Calculated properties

r²SCAN gives NbAuGa2 (space group P4/mmm) an absorption cross section per unit volume of a small sphere in water from 400 to 700 nm of 11 μm²/μm³ and an absorption cross section per unit volume of a small sphere in water from 700 to 1350 nm of 6.9 μm²/μm³.
r2SCAN+rVV10 predicts that C₂H₄N₄O₂S₂ (space group P2₁/c) has an E(VB) − E(VB−1) of 0.00 eV.
r2SCAN+U gives BaSr₇MnTi₇O₂₄ (space group R3m) (300 K) a median heat-carrier MFP of 2.3 nm, a median speed of heat-carrying phonons of 3.4 km/s and a median phonon lifetime (heat-carrying modes) of 0.71 ps.
PBE0 predicts that the Cu-S pair (CuZn–SO) in zincite (zinc monoxide) (remark: Cu_Zn–S_O can rearrange into a lower defect; at or just beyond a band edge in HSE06) has an acceptor level (-1/0) above E_v of 2.98 eV and an acceptor level (-1/0) below E_c of 0.23 eV.
r2SCAN+rVV10 gives ZnIn5Te8 (space group C2) (remark: metallic, and in good metals electrons carry most of the heat) a B/G ratio of 2.75, a longitudinal speed of sound of 2.42 km/s, a transverse speed of sound of 1.20 km/s, a v_m of 1.34 km/s, a Debye temperature (Θ_D) of 122 K and a minimum lattice thermal conductivity of 0.25 W/mK.
r2SCAN+U predicts that Sr₄MnF₁₀ (space group I4/m) has a rate of change of the band gap with pressure of 3.5 meV/GPa, a theoretical band-gap deformation potential dE_g/d ln V of -0.28 eV, a theoretical volume deformation potential of the minimum direct band gap of -0.29 eV, a logarithmic derivative of the magnetic moment with respect to volume of 0.00 and a K of 80.8 GPa.
r²SCAN predicts that NbCoSi (space group Pnma) has a shear modulus of elasticity of 141 GPa, a modulus of elasticity in tension of 353 GPa, a Poisson's ratio of 0.25, a density of 7.55 g/cc, a K of 235 GPa and a Ranganathan–Ostoja-Starzewski anisotropy index of 0.18.
Boltzmann equation in r2SCAN+rVV10, with Hg's mass set to 112.4 gives Hg₃BeTe₄ (space group P-43m) (temperature: 300, mass of: Hg, mass: 112.4) a wave-like tunneling fraction of the lattice thermal conductivity at 300 K from the Boltzmann transport equation in r2SCAN with the mass of one element altered of 15.32 %, a relative weight of four-phonon processes in the scattering of heat-conducting phonons at 300 K after changing the mass of one atomic species (r2SCAN Boltzmann transport) of 33.9 %, a mean free path Λ_50 at which the normalized cumulative κ_lat reaches 0.5 (r²SCAN BTE, one element's mass modified, T = 300 K) of 11.5 nm, a r2SCAN phonon thermal conductivity in the a direction at 300 K from Boltzmann transport theory with one element's mass artificially altered of 0.95 W/mK, a r2SCAN lattice thermal conductivity κ_lat in the b direction at 300 K from the Boltzmann transport equation with one element's mass altered of 0.95 W/mK and a κ_L along c at 300 K (r2SCAN BTE, mass of one atomic species changed) of 0.95 W/mK.
HSE06 gives Rb₂K₂Ag₂AsP (space group P1) (ordered, space group P1, 50% unlike pairs) a theoretical band gap of 1.88 eV.
PBEsol+DMFT gives NaNiTl₂F₆ (space group I4/mmm) a long-time d-shell moment in the paramagnet (maximum over sites) of 1.833 μB and a largest instantaneous d-shell magnetic moment of 1.874 μB.
MACE-MPA-0 (machine-learned potential) predicts that SrCaN₄ (space group C2) has a lowest Γ-point phonon frequency excluding acoustic modes (imaginary reported as negative) of 65.38 1/cm.
r²SCAN gives CdIr2O6 (space group P-31m) a ΔE_f of -0.89 eV per atom.
r²SCAN predicts that Ba12AgAu6 (space group Im-3) has a total spin magnetization with SOC of 0.19 μB per formula unit.
r2SCAN+rVV10 predicts that K₃F₂Br (space group Immm) (+4.5% strain applied along the [100] axis) has an elastic strain energy of 3.244 meV atom⁻¹ and a uniaxial tensile stress (negative in compression) of 0.926 GPa.
HSE12s predicts that MgCdHg2Se4 (space group I-42m) (+3% biaxial strain in the (110) plane) has a theoretical smallest valence-to-conduction band gap at the same k-point of 0.945 eV.
PBEsol gives Co₄Ag₃Al (space group Cm) (spin-restricted) a theoretical band gap of 0.00 eV.
r²SCAN gives Pd14InSb (space group P4/mmm) a Drude plasma energy ħΩ_p of 4.02 eV, a v_F,rms of 3.31 ×10⁵ m/s, a product of electrical resistivity ρ and carrier mean free path λ of 11.5 ×10⁻¹⁶ Ω m², an ω_p,min of 3.96 eV, a plasma frequency along the direction where it is highest of 4.05 eV and a product of resistivity and electron mean free path along the most favourable axis of 11.5 ×10⁻¹⁶ Ω m².
r²SCAN predicts that Ca₂Ag₄InGa₃ (space group P-4m2) has a D(E_F) of 0.45 per eV per atom.
r2SCAN with HSE06 band edges gives the silicon(110)–Er₃Si₅ interface, with interfacial B (remark: this method failed its lab check; 4f levels left out) an n-type Schottky barrier height of 0.62 eV and a p-type Schottky barrier height of 0.50 eV.
LDA gives PbO2 (space group Pnnm) (at 3 GPa) (remark: without LO-TO splitting) a top zone-centre optical mode of 654 1/cm. Experimentally, PbO2 (P42/mnm) at ambient pressure has a highest zone-centre phonon of 653 cm⁻¹ (Raman).
r2SCAN+U gives BaVO3 (space group C2221) a shear modulus of elasticity of 80.6 GPa, a modulus of elasticity in tension of 198 GPa, a Poisson's ratio of 0.23, a density of 6.08 g/cc, a K of 122 GPa and a Ranganathan–Ostoja-Starzewski anisotropy index of 0.13.
r2SCAN+U gives Hf₂MoO₆ (space group Pbcn) (temperature: 300) (remark: without scattering by spins) a phonon thermal conductivity κ_ph in the direction where it is highest, from the Boltzmann equation with r2SCAN+U at 300 K of 9.10 W/mK, an average lattice thermal conductivity of the isotopically pure crystal at 300 K (BTE, r2SCAN+U) of 8.02 W/mK, a lattice thermal conductivity along the a axis at 300 K from the Boltzmann transport equation with r2SCAN+U of 7.72 W/mK, a r2SCAN+U phonon thermal conductivity in the b direction at 300 K from the Boltzmann transport equation of 6.92 W/mK and a c-axis lattice thermal conductivity at 300 K from the Boltzmann transport equation with r2SCAN+U of 9.10 W/mK.
HSE06 gives AcGaAlH (space group P3m1) a theoretical band gap of 0.27 eV.
r²SCAN gives Nd₃B₂N₄ (space group Immm) a Drude plasma energy ħΩ_p of 2.86 eV, a v_F,rms of 6.27 ×10⁵ m/s, a product of electrical resistivity ρ and carrier mean free path λ of 39.2 ×10⁻¹⁶ Ω m², an ω_p,min of 2.04 eV, a plasma frequency along the direction where it is highest of 3.21 eV and a product of resistivity and electron mean free path along the most favourable axis of 31.0 ×10⁻¹⁶ Ω m².
r2SCAN+rVV10 gives In₂BiP (space group I-42d) an elastic tensor component C11 of 72.9 GPa, an elastic tensor component C12 of 40.0 GPa, an elastic tensor component C13 of 41.5 GPa, an elastic tensor component C33 of 70.4 GPa, an elastic tensor component C44 of 32.9 GPa and an elastic tensor component C66 of 30.3 GPa.
r2SCAN+rVV10 gives C₈H₁₅N₃O₃S (space group P-1) an electric field gradient (EFG) V_zz at sulfur nuclei of 18.8 ×10²¹ V/m², an asymmetry parameter η of the S EFG tensor of 0.76, an absolute value of the nuclear quadrupole coupling constant of sulfur of 31.6 MHz and a highest zero-field quadrupole resonance frequency of the S nuclei of 17.3 MHz.
r²SCAN predicts that Li₁₆Nb₂ON₈ (space group R-3) has a Li RMS displacement per axis at 0 K of 0.082 Å, a Nb RMS displacement per axis at 0 K of 0.032 Å, an O RMS displacement per axis at 0 K of 0.057 Å and a N RMS displacement per axis at 0 K of 0.057 Å.
SCAN+rVV10 gives GeSi₂ (space group P-3m1) a mean atomic volume of 20.6 A^3/atom.
PBEsol predicts that a Bi-for-Si substitution (BiSi) in LaW₂Si₂C (space group P4/mmm) (substitution level 1/8) has a DOS within ~0.4 eV of E_F of 0.465 states/eV per atom.
HSE06 gives TcBr₃Cl (space group Cc) a theoretical smallest valence-to-conduction band separation at the same k-point of 2.41 eV.
r2SCAN+rVV10 predicts that Fd-3m lanthanum zirconate (110) grown on P-4m2 CdZnTe₂(100) [zincblende (110)] has a W_sep of 0.48 J/m2, a shortest interatomic distance across the interface of 1.92 Å and an interface dipole barrier of -1.26 eV.
r²SCAN gives Ba2Sr(BO3)2 (space group C2/m) a shear modulus of elasticity of 34 GPa and a modulus of elasticity in tension of 90 GPa.